Computed values

Within GFN1-xTB (tight binding), ordered Ga0.5Al0.5As (#156) is found to have a volume per atom of 23 A^3/atom. Within DFT (r2SCAN), rock-salt TiC (Fm-3m) is found to have a volume per atom of 10 A^3/atom. Experiment gives TiC (Fm-3m) a volume of 10.13 Å³/atom (diffraction).